Simulation summary

Compound & Symmetry & Theory & Remark & Result & lab value \\
\hline
Tl2VCl4 & I4/mmm & r2SCAN+U+rVV10 & - & energy above hull 26 meV/atom; density 5.28 g/cm³; formation energy with spin-orbit coupling -1.293 eV/atom & - \\
Mg2ZnNpO6 & #146 & r2SCAN & - & energy above hull 47 meV/atom; cohesive energy 5.32 eV/atom; density 6.50 g/cm³; formation energy with spin-orbit coupling -2.725 eV/atom & - \\
C24H30CdN4O10S2 & #5 & r2SCAN+rVV10 & - & energy above hull 188 meV/atom; cohesive energy 4.74 eV/atom; density 1.78 g/cm³ & - \\
Tl2PO3 & #61 & r2SCAN & - & energy above hull 35 meV/atom; cohesive energy 4.32 eV/atom; density 7.18 g/cm³; formation energy with spin-orbit coupling -1.587 eV/atom & - \\
Na6HgTe4 & Imm2 & r2SCAN+rVV10 & - & energy above hull 29 meV/atom; cohesive energy 2.50 eV/atom; density 4.30 g/cm³; formation energy with spin-orbit coupling -0.901 eV/atom & - \\
Sr3(BO3)P & #194 & r2SCAN & - & energy above hull 0.0 meV/atom; cohesive energy 5.51 eV/atom; density 3.83 g/cm³ & - \\
CaBi2ScO6 & #146 & r2SCAN & - & energy above hull 92 meV/atom; cohesive energy 4.98 eV/atom; density 6.88 g/cm³; formation energy with spin-orbit coupling -2.117 eV/atom & - \\
Ba3Al2P4 & #62 & r2SCAN+rVV10 & - & energy above hull 0.0 meV/atom; cohesive energy 4.34 eV/atom; density 4.03 g/cm³ & Ba3Al2P4 (orthorhombic): density = 4.042 g/cm³ (200 K, calculated from X-ray cell) \\
Na3NpPu2Se6 & #12 & r2SCAN+rVV10 & - & energy above hull 0.0 meV/atom; cohesive energy 4.42 eV/atom; density 6.63 g/cm³; formation energy with spin-orbit coupling -1.713 eV/atom & - \\
KMgAs & #129 & r2SCAN+rVV10 & - & energy above hull 0.0 meV/atom; cohesive energy 2.79 eV/atom; density 2.91 g/cm³ & - \\
Cu2FeSiS4 & Pmn21 & r2SCAN & - & energy above hull 0.0 meV/atom; cohesive energy 4.19 eV/atom; density 3.94 g/cm³ & density = 3.85 g/cm³ (orthorhombic, calculated from X-ray cell) \\
CsBa2UO5 & Immm & r2SCAN+U & One compound that might be among its lowest competing phases, Ba17U11O42 (from the Materials Project, space group P-1, with 70 atoms in its primitive cell), went uncalculated, so the energy above the hull may be too low & energy above hull 0.0 meV/atom & - \\
BaWN3 & #1 & r2SCAN & - & energy above hull 45 meV/atom; cohesive energy 5.66 eV/atom; density 7.74 g/cm³; formation energy with spin-orbit coupling -0.773 eV/atom & - \\
C12H14N2OS & #2 & r2SCAN+rVV10 & - & energy above hull 157 meV/atom; cohesive energy 4.82 eV/atom; density 1.41 g/cm³ & - \\
BaCr(PO4)2 & #12 & r2SCAN+U & - & energy above hull 7 meV/atom; density 3.97 g/cm³ & - \\
Cs2BrF & #129 & r2SCAN+rVV10 & - & energy above hull 46 meV/atom; cohesive energy 3.42 eV/atom; density 4.06 g/cm³ & - \\
Rb3Ce2AcTe6 & #12 & r2SCAN+rVV10 & - & energy above hull 3 meV/atom; cohesive energy 4.20 eV/atom; density 5.18 g/cm³; formation energy with spin-orbit coupling -1.687 eV/atom & - \\
Tl4Pa3NbO12 & Im-3m & r2SCAN & - & energy above hull 32 meV/atom; cohesive energy 6.16 eV/atom; density 9.40 g/cm³; formation energy with spin-orbit coupling -2.741 eV/atom & - \\
Ca(H2PO2)2 & #15 & r2SCAN+rVV10 & - & energy above hull 52 meV/atom; cohesive energy 4.37 eV/atom; density 2.10 g/cm³ & density = 2.02 g/cm³ (monoclinic) \\
MgO & P63/mmc & r2SCAN & - & energy above hull 44 meV/atom; cohesive energy 5.20 eV/atom; density 3.58 g/cm³ & MgO (Fm-3m): cohesive energy = 1000 kJ/mol; MgO (magnesia, Fm-3m): density = 3.58 g/cm³ \\
Cs2BaCo2O6 & #12 & r2SCAN+U & - & energy above hull 148 meV/atom; density 4.29 g/cm³ & - \\
Li2CaRhF8 & #65 & r2SCAN & - & energy above hull 76 meV/atom; cohesive energy 4.28 eV/atom; density 3.49 g/cm³ & - \\
TlMnP3O9 & Pnma & r2SCAN+U & - & energy above hull 0.0 meV/atom; density 3.86 g/cm³; formation energy with spin-orbit coupling -2.298 eV/atom & - \\
TlAgFe2Cl8 & #148 & r2SCAN+U+rVV10 & - & energy above hull 8 meV/atom; density 3.84 g/cm³; formation energy with spin-orbit coupling -0.989 eV/atom & - \\
KHf(CO3)(PO4) & #4 & r2SCAN & - & energy above hull 35 meV/atom; cohesive energy 6.02 eV/atom; density 3.68 g/cm³; formation energy with spin-orbit coupling -2.552 eV/atom & - \\
Ag3PdCl7 & Cm & r2SCAN+rVV10 & - & energy above hull 60 meV/atom; cohesive energy 2.71 eV/atom; density 4.25 g/cm³ & - \\
CePu4O10 & #139 & r2SCAN+U & - & energy above hull 2 meV/atom; density 10.68 g/cm³ & - \\
RbNa2LiH4 & #63 & r2SCAN & - & energy above hull 20 meV/atom; cohesive energy 2.03 eV/atom; density 1.90 g/cm³ & - \\
C8H12IN3 & #2 & r2SCAN+rVV10 & - & energy above hull 191 meV/atom; cohesive energy 4.48 eV/atom; density 1.77 g/cm³; formation energy with spin-orbit coupling -0.081 eV/atom & - \\
Ba3LaYS6 & #167 & r2SCAN+rVV10 & - & energy above hull 0.0 meV/atom; cohesive energy 5.57 eV/atom; density 4.43 g/cm³ & - \\
Ca3TeSe2 & #71 & r2SCAN+rVV10 & - & energy above hull 25 meV/atom; cohesive energy 4.60 eV/atom; density 4.03 g/cm³; formation energy with spin-orbit coupling -2.171 eV/atom & - \\
MgTiIr2 & #225 & r2SCAN & - & energy above hull 0.0 meV/atom; cohesive energy 6.02 eV/atom; density 13.02 g/cm³; formation energy with spin-orbit coupling -0.844 eV/atom & - \\